DFT results

Formula	Symmetry	Case	Theory	Remark	Result	lab value
AlPaTc2	P4/mmm, no. 123	-	r2SCAN meta-GGA	-	unscreened plasma energy of free electrons 5.78 eV; least unscreened plasma energy over polarisations 5.00 eV; lowest plasmon 16.69 eV; sunlight absorbed by an opaque piece 41 %; daylight through a 10 nm film 19 %; width of hyperbolic range 0.00 eV	-
MnNi7	Im-3m	-	HSE06 hybrid DFT	doubtful; without LO-TO splitting	highest zone-center phonon 309 cm-1	-
B11 AgTi	-	-	r2SCAN meta-GGA	-	formation energy -0.06 eV/atom	formation enthalpy = -3.199 kJ/mol, or -0.01658 eV/atom (powder, direct synthesis calorimetry)
Cd2GeP4	Pnma, no. 62	valence-band holes	HSE06+SOC	-	Seebeck coefficient at 900 K (doping 1e+18 per cm³) 640 μV/K; Seebeck coefficient at 900 K (doping 1e+19 per cm³) 447 μV/K; Seebeck coefficient at 900 K (doping 1e+20 per cm³) 255 μV/K; Seebeck coefficient at 900 K (doping 1e+21 per cm³) 98 μV/K	-